DFT results

formula & space group & system & observed & functional & remark & result \\
\hline
Au2MnGd & R-3m, no. 166 & - & - & r²SCAN & - & shear modulus 32 GPa; Young's modulus 87 GPa \\
PbZnS2 & P63mc & - & - & GGA-PBEsol & - & density 5.472 g/cm³; mean distance to the nearest neighbour 2.445 Å; lattice constant a 3.885 Å; lattice constant c 15.63 Å; mean distance from the Pb site to its 4 nearest neighbours 2.844 Å \\
OH2Br2Cl2 & Cm & - & - & optB86b-vdW & - & net magnetic moment 0.00 μB per atom \\
TcW2AsSe5 & Cm, no. 8 & - & - & optB86b-vdW & - & net magnetic moment 0.00 μB per atom \\
Tl2K & Fd-3m, no. 227 & - & - & a learned potential, which relaxed it where DFT didn't & - & volume, as a learned potential alone relaxes it 31.80 Å³ per atom; formation energy, as a learned potential alone relaxes it -0.108 eV per atom; energy above rivals, as a learned potential alone relaxes it 47 meV per atom \\
Ga3InSe4 & P3m1, no. 156 & under uniaxial strain of +2.4% in the [11-20] direction, other dimensions fixed & - & HSE06+D3(BJ) & - & calculated smallest direct gap 1.150 eV \\
CrBaSe2 & Pmmn, no. 59 & - & - & r²SCAN & - & volume 27.6 Å³ per atom \\
Cs2GeCl6 & Fm-3m & - & - & HSE06@PBE & - & calculated band gap 3.51 eV \\
PtTiSi & F-43m, no. 216 & temperature: 300 & - & Boltzmann equation in PET-MAD (on a structure that the potential relaxed and DFT didn't) & - & mean lattice thermal conductivity at 300 K by the Boltzmann equation in a learned potential 38.70 W/(m K); lattice thermal conductivity in its best direction at 300 K by the Boltzmann equation in a learned potential 38.70 W/(m K); lattice thermal conductivity in its worst direction at 300 K by the Boltzmann equation in a learned potential 38.7 W/(m K); ratio of the best direction's lattice thermal conductivity to the worst's at 300 K by the Boltzmann equation in a learned potential 1.00; mean lattice thermal conductivity with one isotope of each element at 300 K by the Boltzmann equation in a learned potential 40.10 W/(m K); mean width of the phonons, as a share of their frequency, at 300 K by the Boltzmann equation in a learned potential 0.4 % \\
ThRuSi2 & Cmcm & - & - & r²SCAN & - & density 8.75 g/cm³; energy above competing phases -22 meV/atom; cohesive energy 6.29 eV/atom; states at Fermi level 0.34 per eV per atom \\
YSeH & P-6m2, no. 187 & under uniaxial strain of +2.4% in the [11-20] direction & - & MACE-MPA-0+D3(BJ) (machine-learned potential) & - & volume 16.6 Å³ per atom \\
Sr2SiS3F2 & Pnma, no. 62 & - & - & r²SCAN & - & calculated band gap 3.82 eV \\
Al4AsP3 & P-43m, no. 215 & - & - & GW (G0W0 from PBEsol) & - & calculated band gap 1.87 eV \\
potassium hexatitanate & C2/m, no. 12 & - & - & r2SCAN+rVV10 & - & volume 13.5 Å³ per atom \\
Rb2B2Se7 & C2/c, no. 15 & - & - & r2SCAN+rVV10 & - & static dielectric constant 6.4 \\
Te6O11Cl2 & P21 & - & Te6O11Cl2 (P21/m): volume = 16.12 Å³/atom (diffraction) & r2SCAN+D4 & - & volume 17.1 Å³ per atom \\
L12 Pt3Zn & Pm-3m & (111) surface, 8.9 Å film & - & LDA & - & work function 5.54 eV \\
SrIn6Bi & P4/mmm & - & - & r²SCAN & - & net magnetic moment 0.00 μB per atom \\
TiGeO4 & P2_1/c, no. 14 & - & - & r²SCAN & - & formation energy -2.53 eV per atom \\
NbON & Pca21 & - & - & r2SCAN, at 0 K, by one route & - & spontaneous polarisation 54.6 μC/cm² \\
LiMgPdSn & F-43m & - & - & r²SCAN & - & density of states within about 0.2 eV of the Fermi level 0.254 states/eV per atom; mean Fermi velocity 10.21 10⁵ m/s \\
rock-salt baria & - & - & band gap = 4.0 eV (rocksalt) & G0W0 from r2SCAN & - & calculated band gap by G0W0 to which the spectrum is moved 3.84 eV; calculated band gap by G0W0 3.84 eV \\
K2NiF4-type MgK2F4 & - & - & - & rev-vdW-DF2 & - & volume 14.9 Å³ per atom \\
Rh2Nb3Li19Te5 & P4mm, no. 99 & wavelength: 633, thickness: 10 & - & r²SCAN & - & yellowness b* 1; chroma C* 5; share of sunlight that a flat surface absorbs 57 %; transmittance of daylight through a film 10 nm thick 63 %; width of the hyperbolic range of photon energy 0.00 eV; contrast of the reflectance between polarisations at 633 nm 11 points \\
Cr3F7 & C2/m, no. 12 & - & - & r2SCAN+U & - & calculated least direct gap 1.75 eV \\
Ba4RbSb3O & I4/mcm, no. 140 & - & - & G0W0 from r2SCAN (with r2SCAN's spin-orbit coupling added) & - & calculated least direct gap by G0W0 with spin-orbit coupling 2.03 eV; calculated excess of the least direct gap over the band gap by G0W0 with spin-orbit coupling 0.09 eV \\
MoV4O13 & P1, no. 1 & - & - & r²SCAN & - & electronic permittivity 5.14; lowest optical vibration 58 cm⁻¹; highest vibration at Γ, with the longitudinal shift 1092 cm⁻¹; largest principal Born charge of V 9.22 e; largest principal refractive index 2.43 \\
LaLiTe2 & R-3m, no. 166 & - & - & HSE & - & calculated band gap 1.59 eV \\
CdZn5O6 & P3m1 & P substituting for O (site 4 of 6), 16.7% P & - & GGA-PBE & doubtful & net spin moment of the cell 0.158 μB; largest spin moment on one atom 0.067 μB \\
zinc monoxide & - & biaxial ε_∥ = +3.6%, (0001) plane & unstrained ZnO (zincite, P63mc): electron mobility = 200 cm²/(V s) (lattice mobility) & PBEsol on HSE06 bands + SOC & - & electron mobility at 300 K (mean over directions) 277.2 cm²/(V s); electron mobility at 300 K (in the strained plane, on average) 316.5 cm²/(V s); electron mobility at 300 K (normal to the strained plane) 198.4 cm²/(V s) \\
BiLiTe2 & Fdd2, no. 43 & - & - & r2SCAN+D4 & - & net magnetic moment 0.00 μB per atom \\
A15 Nb3Os & Pm-3n & - & - & r²SCAN & - & formation energy -0.31 eV per atom \\